Computed values

Compound & Symmetry & System & Functional & Remark & Result & experiment \\
\hline
hexagonal CuSe$_7$SiY$_3$ & #173 & T/K = 600 & r2SCAN meta-GGA & - & 50% quantile of the κ$_L$-weighted phonon frequency distribution for a 100 nm grain size 38 1/cm; 90% quantile of the κ$_L$-weighted phonon frequency distribution for a 100 nm grain size 123 1/cm & - \\
tetragonal yttrium dicarbide & #139 & - & r²SCAN+rVV10 & - & ΔE$_f$ -0.38 eV/atom & formation enthalpy = -26 kcal/mol, or -0.376 eV/atom (298.15 K) \\
cubic holmium dodecaboride & #225 & - & r2SCAN meta-GGA & metallic, and in good metals electrons carry most of the heat & electronic thermal conductivity κ$_e$ at 300 K estimated using the Wiedemann-Franz law 79 W/m·K; ratio of bulk modulus to shear modulus 1.06; longitudinal sound velocity v$_L$ 10.4 km/s; v$_t$ 6.74 km/s; average speed of sound 7.39 km/s; T$_D$ 1099 K; lower limit of lattice thermal conductivity 3.3 W/m·K & Debye temperature = 870 K (diffraction, x-ray) \\
orthorhombic Ir$_2$MgSi & #63 & - & r2SCAN meta-GGA & - & average Bader volume of Mg 5.0 Å3; average Bader volume of Ir 21.5 Å3; average Bader volume of Si 9.1 Å3 & - \\
cubic PtSnZr & #216 & - & r2SCAN meta-GGA & - & ε$_s$ 19.7 & - \\
WOBr4 & I4 & at 300 K & r²SCAN+rVV10 & - & median mean free path Λ of thermal energy carriers 13 nm; median v$_g$ of heat-carrying phonons 2.5 km/s; median phonon scattering time for heat-carrying modes 5.9 ps & - \\
KAgCr2O7 & Pnma & - & r2SCAN meta-GGA & - & m$_e$*[010] 1.7 mₑ & - \\
trigonal CeLi$_2$P$_2$ & #164 & mobile holes (h⁺) & HSE06+SOC & - & maximum power factor per unit relaxation time (PF/τ) at 300 K 24 ×10¹⁰ W/(m K² s); maximum power factor per unit relaxation time (PF/τ) at 600 K 70 ×10¹⁰ W/(m K² s); maximum power factor per unit relaxation time (PF/τ) at 900 K 110 ×10¹⁰ W/(m K² s) & - \\
Zn4Se2STe & I-42m & - & DFT (PBEsol) & - & calculated E$_g$ (direct) 1.287 eV & - \\
rhombohedral GdOSi & #166 & - & MACE-MPA-0 (machine-learned potential) & - & mean atomic volume 17.8 Å³/atom & - \\
majindeite (Mg$_2$Mo$_3$O$_8$) & - & - & r2SCAN meta-GGA & - & ordinary refractive index 2.545; refractive index n$_c$ (E ∥ c) 1.917 & - \\
tetragonal Hf$_2$Pt$_3$ & #139 & - & r2SCAN meta-GGA & - & percent a-axis strain at 1% volumetric strain 0.33; Δc/c (%) per 1% ΔV/V 0.33 & - \\
chalcopyrite cadmium germanium diarsenide & - & sheared by +1.2% between the [001] and [110] axes & r2SCAN meta-GGA & - & total energy per atom referenced to zero strain 0.481 meV atom⁻¹; stress in shear 0.508 GPa & - \\
orthorhombic germanium oxide & #40 & - & HSE06+BSE & - & E$_b$ (lowest direct exciton) 1.256 eV; real part of the complex refractive index at 589 nm with excitonic effects 1.691 & GeO2 (amorphous): refractive index = 1.6 (glass) \\
L12 AgPt$_3$ & #221 & - & vdW-DF3-opt2 & - & average Fermi velocity 4.241 10⁵ m/s & - \\
triclinic C$_{12}$H$_{19}$N$_3$O$_2$ & #2 & - & r²SCAN+rVV10 & - & n-type DOS effective mass 6.5 mₑ; effective conduction band density of states (300 K) 4.1e+20 cm⁻³; energy separation between the two lowest conduction bands 0.04 eV; effective mass of a hole (m*$_h$) 5.1 mₑ; m*$_{DOS}$,h 7.3 mₑ; N$_v$ at 300 K 4.9e+20 cm⁻³ & - \\
orthorhombic thallium(III) oxychloride & #59 & - & r²SCAN+D3(BJ) & - & mean atomic volume 21.1 Å³/atom & - \\
cubic Fe$_3$V & #221 & uniaxially strained by +0.5% along [111] & DFT (PBEsol) & doubtful & lowest optical phonon frequency at Γ (imaginary shown as negative) 216.5 1/cm & - \\
cubic lanthanum titanium trioxide & - & - & r2SCAN meta-GGA & - & mean atomic volume 12.2 Å³/atom & volume = 12.05 Å³/atom (diffraction) \\
Y2Ru & I4/mcm & - & r2SCAN meta-GGA & - & average Bader volume of Y 20.1 Å3; average Bader volume of Ru 33.1 Å3 & - \\
tetragonal Al$_3$Cr$_4$ & #139 & - & r2SCAN meta-GGA & - & D(E$_F$) 0.28 per eV per atom & - \\
tetragonal AgOTeY & #129 & electron transport & HSE06+SOC & - & maximum power factor per unit relaxation time (PF/τ) at 300 K 23 ×10¹⁰ W/(m K² s); maximum power factor per unit relaxation time (PF/τ) at 600 K 64 ×10¹⁰ W/(m K² s); maximum power factor per unit relaxation time (PF/τ) at 900 K 94 ×10¹⁰ W/(m K² s) & - \\
cubic AgAlIrMg & #216 & - & r2SCAN meta-GGA & - & ΔE$_f$ -0.42 eV/atom & - \\
tetragonal Au$_2$In$_2$SbSn & #115 & antimony-site bismuth, 1 out of 4 & optB88-vdW & doubtful: it includes the strain energy of another functional's geometry & substitution energy -0.02 eV & - \\